{"compound": "orthorhombic Ba1 C4 Mg1", "space_group": "#65", "system": "keeping the CaMgC4 lattice", "method": "r²SCAN", "remark": "without LO-TO splitting", "maximum zone-center phonon frequency (no LO-TO splitting) [1/cm]": 2100}
{"compound": "SnPt2S4Se2", "space_group": "P3m1", "system": "+3% uniaxial strain along [1-100], other dimensions held", "method": "r2SCAN+D3(BJ)", "remark": "without LO-TO splitting", "maximum zone-center phonon frequency (no LO-TO splitting) [1/cm]": 335}
{"compound": "trigonal S2 Se5 Sn4 Te1", "space_group": "#156", "method": "r2SCAN+rVV10", "remark": "without LO-TO splitting", "maximum zone-center phonon frequency (no LO-TO splitting) [1/cm]": 313}
{"compound": "trigonal Ga3 N1 P1 Sb1", "space_group": "#156", "system": "at 8 gigapascals", "method": "GGA-PBEsol", "remark": "without LO-TO splitting", "maximum zone-center phonon frequency (no LO-TO splitting) [1/cm]": 583}
{"compound": "rhombohedral Al2 In2 P1 Sb3", "space_group": "#160", "method": "r²SCAN", "remark": "without LO-TO splitting", "maximum zone-center phonon frequency (no LO-TO splitting) [1/cm]": 412}
{"compound": "Ca3SeC3", "space_group": "Cmmm", "system": "+1.5% uniaxial strain along [010], other dimensions held", "method": "HSE", "remark": "without LO-TO splitting", "maximum zone-center phonon frequency (no LO-TO splitting) [1/cm]": 1666}
{"compound": "tetragonal Mg2 S1 Te1", "space_group": "#122", "method": "r2SCAN+rVV10", "remark": "without LO-TO splitting", "maximum zone-center phonon frequency (no LO-TO splitting) [1/cm]": 336}
{"compound": "rhombohedral As3 Ga1 In4 P2", "space_group": "#160", "method": "PET-OMat-S (machine-learned potential)", "remark": "without LO-TO splitting", "maximum zone-center phonon frequency (no LO-TO splitting) [1/cm]": 329}
{"compound": "tetragonal Au1 Mg3 Pt2", "space_group": "#123", "system": "+1.5% (110) biaxial strain", "method": "PET-OMAD-S (machine-learned potential)", "remark": "without LO-TO splitting", "maximum zone-center phonon frequency (no LO-TO splitting) [1/cm]": 301}
{"compound": "orthorhombic K3 P2 Sc1", "space_group": "#72", "method": "r2SCAN+rVV10", "remark": "without LO-TO splitting", "maximum zone-center phonon frequency (no LO-TO splitting) [1/cm]": 342}
{"compound": "infinite-layer CaCuO2", "system": "+1.5% axial strain in the [110] direction", "method": "HSE", "remark": "without LO-TO splitting", "maximum zone-center phonon frequency (no LO-TO splitting) [1/cm]": 579, "experiment": "CaCuO2 (infinite-layer, P4/mmm): highest zone-centre phonon 573 cm⁻¹ (film, 300 K, infrared reflectivity)"}
{"compound": "trigonal Ba3 Ca1 O6 Sn2", "space_group": "#164", "method": "r²SCAN", "remark": "has imaginary modes; without LO-TO splitting", "maximum zone-center phonon frequency (no LO-TO splitting) [1/cm]": 682}